Simulation summary

triclinic VBO₃ in #2 by DFT-PBE → calculated Eg^dir 0.18 eV
cubic Ra₂SbBr in #225 by HSEsol → calculated Eg^dir 1.69 eV, ρ_calc 7.24 g/cc, energy above the lowest-energy combination of other phases 28 meV per atom
Li(NH3)I in Cmc21 by hybrid DFT (HSE06) → calculated Eg^dir 5.16 eV
tetragonal AgInSe₂ by r²SCAN+rVV10 → calculated Eg^dir 0.37 eV [measured: band gap 1.19 eV (optical transmission edge)]
cubic Cs₂RbLuCl₆ in #225 by hybrid DFT (HSE06) → calculated Eg^dir 6.35 eV
monoclinic KIn₂P₂ in #10 by DFT (r2SCAN) → calculated Eg^dir 1.03 eV
monoclinic GaTe₃Br₃ in #12, no spin by r²SCAN+D4 → calculated Eg^dir 1.31 eV
monoclinic TaWO₅I in #8 by hybrid DFT (HSE06) → calculated Eg^dir 1.55 eV
monoclinic VO₂(ClO₂) in #5 by DFT (r2SCAN) → calculated Eg^dir 1.28 eV
Ba4Bi2O in I4mm by hybrid DFT (HSE06) → calculated Eg^dir 1.07 eV
TlFeO2 in R3 by hybrid DFT (HSE06) → calculated Eg^dir 3.17 eV
orthorhombic TaNS in #59 by r²SCAN+rVV10 → calculated Eg^dir 1.14 eV
Hg2InNbF6 in R-3m by r²SCAN+rVV10 → calculated Eg^dir 1.63 eV
layered perovskite LiLaNb₂O₇ in #119 by hybrid DFT (HSE06) → calculated Eg^dir 3.32 eV
rhombohedral Sr₂CuO₂Cl in #166 by hybrid DFT (HSE06) → calculated Eg^dir 4.28 eV
tetragonal BeAl₂SnAs₄ in #82 by hybrid DFT (HSE06) → calculated Eg^dir 1.88 eV
rhombohedral HgPdF₆ in #166 by DFT (LDA) → calculated Eg^dir 1.25 eV
Rb2Ni3S4 in Fmmm by hybrid DFT (HSE06) → calculated Eg^dir 2.60 eV
monoclinic AgIn₃Sb₂Te₂ in #8 by hybrid DFT (HSE06) → calculated Eg^dir 0.17 eV
rhombohedral RaSrLuTaO₆ in #146 by DFT (r2SCAN) → calculated Eg^dir 4.09 eV
CrSeCl in Pmmn by DFT (r2SCAN) → calculated Eg^dir 0.70 eV
tetragonal Li₂BeCO₄ in #82 by DFT (r2SCAN) → calculated Eg^dir 8.27 eV
α-HfNI by hybrid DFT (HSE06) → calculated Eg^dir 2.60 eV
monoclinic Ca₄MgCdP₄ in #8 by hybrid DFT (HSE06) → calculated Eg^dir 2.33 eV, ρ_calc 2.95 g/cc, energy above the lowest-energy combination of other phases 0 meV per atom